Calculated properties

Task: estimate the r2SCAN result for orthorhombic La2WO6 [#19].
Answer: volume 14.9 Å³ per atom
When La2WO6 (Pmn21) is measured, the volume is 15.04 Å³/atom (298 K, diffraction).

Task: estimate the r2SCAN result for a neutral Te-on-Na antisite in Rb5NaO2Te [P4/mmm] (36-atom cell).
Answer: net spin moment of the cell 1 μB and largest spin moment on one atom 0.262 μB